| Crystal | Space group | experiment | Method | Result |
|---|---|---|---|---|
| CuNiO8S2 | #14 | - | r2SCAN+U | calculated smallest direct gap 1.64 eV |
| NaCeBr4 | C2/m | - | HSE06 | calculated smallest direct gap 4.18 eV |
| LaNpRb2S4 | #10 | - | HSE06 | calculated smallest direct gap 1.71 eV |
| K2NaO5Pu | #71 | - | r2SCAN | calculated smallest direct gap 1.89 eV; calculated Eg^SOC 1.37 eV |
| RhRu2O6 | P321 | - | HSE06 | calculated smallest direct gap 0.68 eV |
| Mo3O5 | #15 | - | r2SCAN+U | calculated smallest direct gap 0.77 eV |
| 2H-MoSe2 | - | smallest direct gap = 1.42 eV (bulk) | r2SCAN+rVV10 | calculated smallest direct gap 1.49 eV |
| NaTlZrF6 | P-31c | - | HSE06 | calculated smallest direct gap 6.75 eV; calculated Eg^SOC 6.47 eV; calculated direct gap Eg,dir with spin-orbit coupling included 6.47 eV |
| CsBaTaS4 | P21/m | - | HSE06 | calculated smallest direct gap 3.67 eV; calculated Eg^SOC 3.61 eV; calculated direct gap Eg,dir with spin-orbit coupling included 3.67 eV |
| C19H12CoN4O4 | Cc | - | r2SCAN+rVV10 | calculated smallest direct gap 1.59 eV |
| Hf3O8Sn | #15 | - | HSE06 | calculated smallest direct gap 5.90 eV; calculated Eg^SOC 5.81 eV |
| β-InSe | - | band gap = 1.27 eV (300 K, optical absorption), band gap = 1.34 eV (single crystal, 17 K, optical absorption edge) | GW (G0W0 from r2SCAN) | calculated smallest direct gap 1.46 eV; quasi-particle pole strength at the valence band top 0.77; Z_CBM 0.80; calculated Eg^SOC 1.44 eV; calculated direct gap Eg,dir with spin-orbit coupling included 1.44 eV |
| Tl2VBr4Cl2 | C2/m | - | HSE06 | calculated smallest direct gap 1.87 eV; calculated Eg^SOC 1.73 eV |
| BaCu2SnTe4 | #23 | - | HSE06 | calculated smallest direct gap 0.54 eV; calculated Eg^SOC 0.59 eV; calculated direct gap Eg,dir with spin-orbit coupling included 0.59 eV |
| BaTe2 | #140 | - | r2SCAN+rVV10 | calculated smallest direct gap 1.52 eV; calculated Eg^SOC 0.68 eV |
| AgGe4Rb3 | #59 | - | HSE06 | calculated smallest direct gap 1.84 eV; calculated Eg^SOC 1.38 eV |